| crystal | space group | case | measured | theory | remark | result |
|---|---|---|---|---|---|---|
| Al2FeSi2 | C2/m, #12 | - | - | r²SCAN | - | density 3.96 g/cm³; energy above competing phases 128 meV/atom; cohesive energy 4.30 eV/atom; states at Fermi level 0.27 per eV per atom |
| InS | I4/mmm, #139 | - | InS (Pnnm): density 5.18 g/cm³ | r2SCAN+rVV10 | - | density 5.54 g/cm³; energy above competing phases 23 meV/atom; cohesive energy 3.55 eV/atom |
| GeLiZn | F-43m, #216 | - | GeLiZn (P-6m2): volume 16.49 Å³/atom (diffraction) | AM05 | - | volume 16.1 Å³/atom |
| C4H8N3O4As | P1 | on the lattice of C4H8N3O4P | - | HSE06+BSE | - | binding energy of the lowest direct exciton 1.643 eV; energy of the lowest bright exciton 3.193 eV; refractive index at 589 nm with excitons 1.857 |
| Ca3O6W | R-3, #148 | Li atom occupying a Ca lattice site | - | r2SCAN with HSE06 band edges | - | unpaired electrons (charge +1) 0.00; unpaired electrons (charge 0) 1; unpaired electrons (charge -1) 0.00 |
| Br6CsPuY | P-31c, #163 | - | - | r2SCAN+rVV10 | - | distance to the next valence band of its spin 0.00 eV |
| Ba3Fe2O9W | P63mc, #186 | at 600 K | - | r2SCAN+U | - | lattice thermal conductivity (a) 1.7 W/(m K); lattice thermal conductivity (b) 1.7 W/(m K); lattice thermal conductivity (c) 1.7 W/(m K) |
| Rb2Ge2S5 | C2/c | - | - | r2SCAN+rVV10 | - | isochoric specific heat at 298 K 0.428 J/(g K) |
| Bi5SbY6 | C2/m, #12 | - | - | r2SCAN+rVV10 | - | calculated band gap with spin-orbit coupling 0.00 eV |
| β-AuSe | C2/m, #12 | - | - | HSE06+SOC | - | undoped Seebeck coefficient (best conducting, 300 K) -109 μV/K; undoped Seebeck coefficient (best conducting, 600 K) -82 μV/K; undoped Seebeck coefficient (best conducting, 900 K) -68 μV/K; undoped Seebeck coefficient (second, 300 K) -145 μV/K; undoped Seebeck coefficient (second, 600 K) -102 μV/K; undoped Seebeck coefficient (second, 900 K) -84 μV/K |
| Er2In3Mg3 | Pmmm, #47 | - | - | r2SCAN+rVV10 | 4f moments left out | net moment 0.00 μB/atom |
| F4OW | I4, #79 | Nb atom occupying a W lattice site | - | r2SCAN+rVV10 with HSE06 band edges | further charges may be stable | transition level above valence band (0/-1) 2.53 eV; transition level below conduction band (0/-1) 3.75 eV |
| Ba2MgOSr | P4/mmm, #123 | - | - | r2SCAN+rVV10 | - | net moment 0.00 μB/atom |
| Sr2Cu6Sb5 | I4/mmm | - | - | r²SCAN | - | electrons per atom (filled shells, Cu 3d) 9.8; band centre from the Fermi level (filled shells, Cu 3d) -3.30 eV; electrons per atom (filled shells, Sb 5s) 1.7; band centre from the Fermi level (filled shells, Sb 5s) -10.18 eV; electrons per atom (filled shells, Sb 5p) 4.2; band centre from the Fermi level (filled shells, Sb 5p) -3.63 eV |
| AgCuFe2O4 | P-6m2 | neutral Ag-on-Fe antisite, 32-atom cell | - | r²SCAN | doubtful: the moment doesn't fit the electron count, so bands are partly filled on this k-mesh | net spin moment of the cell 34.67 μB; largest spin moment on one atom 4.048 μB |
| La5P6Sr | C2/m, #12 | - | - | r2SCAN+rVV10 | - | mean interband ε2 from 800 to 2500 nm 6.7 |